Simulation summary

| Formula | Symmetry | Case | Theory | Remark | Result | observed |
|---|---|---|---|---|---|---|
| AcP | Fm-3m, no. 225 | - | r2SCAN+rVV10, harmonic, at constant volume | - | isochoric heat capacity at 298 K from r2SCAN harmonic lattice dynamics 47.4 J/(mol K) | - |
| GeO2 | I41/amd, no. 141 | - | DFT (PBEsol) | - | lowest zone-centre optic mode frequency (negative when imaginary) 191.8 1/cm; linear CTE α_avg (300 K) 4.526 ×10⁻⁶ K⁻¹; heat-capacity-weighted average of the mode Grüneisen parameters at 300 K 0.888; Cp (300 K) 52.98 J/(mol K); S_298.15 47.22 J/(mol K) | GeO2 (amorphous): linear thermal expansion coefficient 7.7 10⁻⁶/K (mean coefficient), Grüneisen parameter 0.2 (293 K); GeO2 (phase not stated): heat capacity 52.1 J/(mol K) (298 K), standard entropy 39.7 J/(mol K) (298 K) |
| NaK2Sb | F-43m, no. 216 | element: Na | PBEsol, harmonic, at constant volume | - | constant-volume heat capacity at 298 K (PBEsol, harmonic approximation) 97.6 J/(mol K) | - |
| ZnAg2Mg | Fm-3m, no. 225 | - | DFT (PBEsol) | - | lowest zone-centre optic mode frequency (negative when imaginary) 99.75 1/cm; linear CTE α_avg (300 K) 21.53 ×10⁻⁶ K⁻¹; heat-capacity-weighted average of the mode Grüneisen parameters at 300 K 2.427; Cp (300 K) 100.72 J/(mol K); S_298.15 161.20 J/(mol K) | - |
| TlK2Cl3 | C2/m, no. 12 | - | a learned potential, harmonic, at constant volume, on a structure that the potential relaxed and DFT didn't | - | harmonic heat capacity at 298 K by a learned potential 145.8 J/(mol K) | - |
| PdRb2C2 | P-3m1, no. 164 | - | PET-OMAD-S (machine-learned potential) | - | lowest zone-centre optic mode frequency (negative when imaginary) 31.91 1/cm; linear CTE α_avg (300 K) 21.20 ×10⁻⁶ K⁻¹; linear thermal expansivity normal to the c-axis at 300 K 35.95 ×10⁻⁶ K⁻¹; linear thermal expansion coefficient parallel to the c axis at 300 K -8.291 ×10⁻⁶ K⁻¹; heat-capacity-weighted average of the mode Grüneisen parameters at 300 K 1.179; Cp (300 K) 108.40 J/(mol K) | - |
| cubic GaP | - | - | DFT (PBEsol) | - | linear CTE α_avg (300 K) 4.924 ×10⁻⁶ K⁻¹; heat-capacity-weighted average of the mode Grüneisen parameters at 300 K 0.695; Cp (300 K) 43.76 J/(mol K); S_298.15 52.60 J/(mol K) | linear thermal expansion coefficient 4.7 10⁻⁶/K (cubic, single crystal, 300 K), Grüneisen parameter 0.76 (high-temperature value, thermal expansion), heat capacity 44.1 J/(mol K) (zincblende, 298.15 K), standard entropy 52.3 J/(mol K) (cubic, 298 K) |
| Ga2BAs3O12 | I-4, no. 82 | - | a learned potential, harmonic, on a structure that the potential relaxed and DFT didn't | - | upper edge divided by lower edge of the lowest-frequency gap in the phonon spectrum computed with a machine-learning force field (1 without a gap) 1.26; ZPE (MLIP) 89.1 meV/atom; S_vib (298 K, MLIP) 308 J/(mol K) | - |
| Os | P63/mmc, no. 194 | - | DFT (PBEsol) | - | lowest zone-centre optic mode frequency (negative when imaginary) 167.6 1/cm; linear CTE α_avg (300 K) 4.717 ×10⁻⁶ K⁻¹; linear thermal expansivity normal to the c-axis at 300 K 4.233 ×10⁻⁶ K⁻¹; linear thermal expansion coefficient parallel to the c axis at 300 K 5.683 ×10⁻⁶ K⁻¹; heat-capacity-weighted average of the mode Grüneisen parameters at 300 K 2.190; Cp (300 K) 24.23 J/(mol K) | linear thermal expansion coefficient 5.04 10⁻⁶/K (298 K), linear thermal expansion coefficient 4.9 10⁻⁶/K (hcp, in the basal plane), linear thermal expansion coefficient 5.6 10⁻⁶/K (hcp, along c, 298 K), Grüneisen parameter 2 (close-packed), heat capacity 24.7 J/(mol K) (300 K) |
| Nb2SnO6 | C2/c, no. 15 | - | a learned potential, quasi-harmonic to first order, at constant pressure, on a structure that the potential relaxed and DFT didn't | - | molar heat capacity Cp at 300 K using a machine-learning force field 173.7 J/(mol K) | - |
| HgF2 | Fm-3m | - | DFT (PBEsol) | doubtful | linear CTE α_avg (300 K) 23.25 ×10⁻⁶ K⁻¹; heat-capacity-weighted average of the mode Grüneisen parameters at 300 K 2.662; Cp (300 K) 72.99 J/(mol K) | - |
| CrLi2O3 | C2/m, no. 12 | - | harmonic phonons (r2SCAN+U, with PBEsol+U's Born charges) | - | ratio of upper to lower edge of the lowest phonon band gap (r2SCAN+U, 1 if no gap) 1; phonon zero-point energy EZP from r2SCAN with a Hubbard U correction 74.9 meV/atom; r2SCAN+U vibrational entropy S_vib at 298 K 85.2 J/(mol K); CV at 298 K (harmonic, r²SCAN+U) 109.2 J/(mol K) | - |
| CsGaH4 | Pnma | - | PBEsol, quasi-harmonic to first order, at constant pressure, with the electrons' part, if any | - | PBEsol specific heat at constant pressure at 300 K 95.4 J/(mol K) | - |
| alpha-Ti | P63/mmc, no. 194 | at 5 gigapascals | DFT (PBEsol) | - | lowest zone-centre optic mode frequency (negative when imaginary) 123.7 1/cm; linear CTE α_avg (300 K) 5.878 ×10⁻⁶ K⁻¹; heat-capacity-weighted average of the mode Grüneisen parameters at 300 K 0.969; Cp (300 K) 24.05 J/(mol K); S_298.15 30.75 J/(mol K) | Ti (P63/mmc) at ambient pressure: Grüneisen parameter 1.25, standard entropy 30.72 J/(mol K) (298 K); Ti (alpha, hexagonal, P63/mmc) at ambient pressure: heat capacity 24.9 J/(mol K) (288 K, commercially pure); Ti (hexagonal, P63/mmc) at ambient pressure: linear thermal expansion coefficient 8.5 10⁻⁶/K |
| InBN2 | P-4m2, no. 115 | - | DFT (PBEsol) | - | lowest zone-centre optic mode frequency (negative when imaginary) 242.5 1/cm; linear CTE α_avg (300 K) 5.574 ×10⁻⁶ K⁻¹; linear thermal expansivity normal to the c-axis at 300 K 7.285 ×10⁻⁶ K⁻¹; linear thermal expansion coefficient parallel to the c axis at 300 K 2.154 ×10⁻⁶ K⁻¹; heat-capacity-weighted average of the mode Grüneisen parameters at 300 K 1.351; Cp (300 K) 64.88 J/(mol K) | - |
| Co4LiO8 | F-43m, no. 216 | double counting: following, kelvin: 600 | PBEsol+DMFT at 600 K | - | proportion of states on the magnetic ions at the poorer edge of the DMFT band gap, defined as 0 if the gap is absent or set by a broad band 0.0 %; electronic heat capacity coefficient by DMFT 100 mJ/(mol K²) | - |
| rock salt SrS | - | - | DFT (PBEsol) | - | linear CTE α_avg (300 K) 13.35 ×10⁻⁶ K⁻¹; heat-capacity-weighted average of the mode Grüneisen parameters at 300 K 1.452; Cp (300 K) 48.08 J/(mol K); S_298.15 67.74 J/(mol K) | linear thermal expansion coefficient 14 10⁻⁶/K (rock salt, 298 K), heat capacity 48.7 J/(mol K) (298 K), standard entropy 68.2 J/(mol K) (cubic, 298 K) |
| RhAg3 | Pm-3m, no. 221 | - | DFT (PBEsol) | - | linear CTE α_avg (300 K) 13.35 ×10⁻⁶ K⁻¹; heat-capacity-weighted average of the mode Grüneisen parameters at 300 K 2.334; Cp (300 K) 101.04 J/(mol K); S_298.15 153.68 J/(mol K) | - |
| GaKGe | P63/mmc, no. 194 | element: K | r2SCAN+rVV10, harmonic | - | upper edge divided by lower edge of the lowest-frequency gap in the r2SCAN phonon spectrum (set to 1 without a gap) 1; vibrational zero-point energy at the r²SCAN level 25.7 meV/atom; vibrational entropy S_vib at 298 K (r2SCAN) 116.4 J/(mol K); K phonon band center from r2SCAN 109 1/cm; mean force constant of K (r2SCAN) 28 N/m; one-dimensional root-mean-square displacement of potassium at 0 K from r2SCAN 0.0649 Å | - |
| NaCa2N | P-3m1 | - | a learned potential, harmonic, at constant volume, on a structure that the potential relaxed and DFT didn't | - | harmonic heat capacity at 298 K by a learned potential 90.0 J/(mol K) | - |
| CaWO4 | I41/a | - | PBEsol, quasi-harmonic to first order, at constant pressure, with the electrons' part, if any | - | PBEsol specific heat at constant pressure at 300 K 115.2 J/(mol K) | heat capacity 27.9 cal/(mol K) (292 to 322 K) |
| tetragonal Fe2B | - | double counting: fixed, kelvin: 600 | PBEsol+DMFT at 600 K with a fixed double counting, paramagnetic | - | Eg (DMFT, paramagnetic) 0.0 eV; DMFT mass renormalization 2.5; Sommerfeld parameter γ per f.u. in dynamical mean-field theory (DMFT) 46.1 mJ/(mol K²); DMFT persistent local moment 1.1 μB; equal-time local moment from DMFT 2.03 μB | Fe2B (I4/mcm): band gap 0 eV (a metal, no gap), Sommerfeld coefficient 10.641 mJ/(mol K²) |
| CdS | P63mc, no. 186 | - | DFT (PBEsol) | - | lowest zone-centre optic mode frequency (negative when imaginary) 36.66 1/cm; linear CTE α_avg (300 K) 3.470 ×10⁻⁶ K⁻¹; linear thermal expansivity normal to the c-axis at 300 K 3.443 ×10⁻⁶ K⁻¹; linear thermal expansion coefficient parallel to the c axis at 300 K 3.524 ×10⁻⁶ K⁻¹; heat-capacity-weighted average of the mode Grüneisen parameters at 300 K 0.415; Cp (300 K) 46.34 J/(mol K) | CdS (greenockite, P63mc): linear thermal expansion coefficient 4 10⁻⁶/K (along c, 298 K); CdS (wurtzite, P63mc): linear thermal expansion coefficient 4 10⁻⁶/K, linear thermal expansion coefficient 4 10⁻⁶/K (in the basal plane, 300 K), Grüneisen parameter -0.8 (low-temperature limit, from thermal expansion), heat capacity 48.6 J/(mol K) (single crystal, 298 K) |
| RhLi2P2 | P4/mbm, no. 127 | - | PBEsol, harmonic | - | upper bound over lower bound of the lowest phononic bandgap from DFT-PBEsol (taken as 1 without a gap) 1.03; PBEsol zero-point energy 52.2 meV/atom; harmonic lattice entropy at 298 K from PBEsol phonons 110.5 J/(mol K) | - |
| SnSm3C | Pm-3m, no. 221 | - | PBEsol, quasi-harmonic to first order, at constant pressure | - | PBEsol specific heat at constant pressure at 300 K 118.5 J/(mol K) | - |
| Ba3Fe2TeO9 | P-3m1 | element: Fe | PET-OMat, harmonic, at constant volume, on a structure that the potential relaxed and DFT didn't | - | harmonic heat capacity at 298 K by a learned potential 314 J/(mol K) | - |
| YTlS2 | R-3m, no. 166 | - | PET-OMAD-S (machine-learned potential) | - | S_298.15 158.20 J/(mol K) | - |
| wurtzite BeO | P63mc, no. 186 | at 3 gigapascals | PET-OMAD-S (machine-learned potential) | - | lowest zone-centre optic mode frequency (negative when imaginary) 300.8 1/cm; linear CTE α_avg (300 K) 4.663 ×10⁻⁶ K⁻¹; linear thermal expansivity normal to the c-axis at 300 K 5.648 ×10⁻⁶ K⁻¹; linear thermal expansion coefficient parallel to the c axis at 300 K 2.692 ×10⁻⁶ K⁻¹; heat-capacity-weighted average of the mode Grüneisen parameters at 300 K 0.983; Cp (300 K) 26.02 J/(mol K) | BeO (P63mc) at ambient pressure: linear thermal expansion coefficient 6.8 10⁻⁶/K (293 to 473 K), linear thermal expansion coefficient 7.8 10⁻⁶/K (in the basal plane, 301 to 747 K), linear thermal expansion coefficient 6.7 10⁻⁶/K (along c, 301 to 747 K), Grüneisen parameter 1.27; BeO (alpha, P63mc) at ambient pressure: heat capacity 25.56 J/(mol K) (298.15 K) |
| ZnCd2Rh5B2 | P4/mbm, no. 127 | - | a learned potential, quasi-harmonic to first order, at constant pressure, on a structure that the potential relaxed and DFT didn't | - | molar heat capacity Cp at 300 K using a machine-learning force field 227 J/(mol K) | - |
| Li4Ni4FeO9 | C2/m | - | r2SCAN+U, harmonic, at constant volume | - | CV at 298 K (harmonic, r²SCAN+U) 347 J/(mol K) | - |
| AlB2-type HfB2 | P6/mmm | at 5 GPa | PET-OMAD-S (machine-learned potential) | - | lowest zone-centre optic mode frequency (negative when imaginary) 429.6 1/cm; linear CTE α_avg (300 K) 5.663 ×10⁻⁶ K⁻¹; linear thermal expansivity normal to the c-axis at 300 K 3.953 ×10⁻⁶ K⁻¹; linear thermal expansion coefficient parallel to the c axis at 300 K 9.083 ×10⁻⁶ K⁻¹; heat-capacity-weighted average of the mode Grüneisen parameters at 300 K 1.418; Cp (300 K) 49.77 J/(mol K) | HfB2 (C32, P6/mmm) at ambient pressure: linear thermal expansion coefficient 5.3 10⁻⁶/K; HfB2 (P6/mmm) at ambient pressure: linear thermal expansion coefficient 6.39 10⁻⁶/K (polycrystal, in the basal plane, 298 to 1023 K, high-temperature X-ray diffraction), linear thermal expansion coefficient 6 10⁻⁶/K (along c, 300 K, high-temperature X-ray powder diffraction), heat capacity 11.89 cal/(mol K) (293 K) |
| OsIrSnAs3 | Pm | element: Sn | a learned potential, harmonic, on a structure that the potential relaxed and DFT didn't | - | upper edge divided by lower edge of the lowest-frequency gap in the phonon spectrum computed with a machine-learning force field (1 without a gap) 1; ZPE (MLIP) 33.5 meV/atom; S_vib (298 K, MLIP) 186.6 J/(mol K); average vibrational frequency of Sn from a machine-learning potential 162 1/cm; MLIP-predicted per-axis RMS thermal displacement of Sn atoms at 298 K 0.064 Å | - |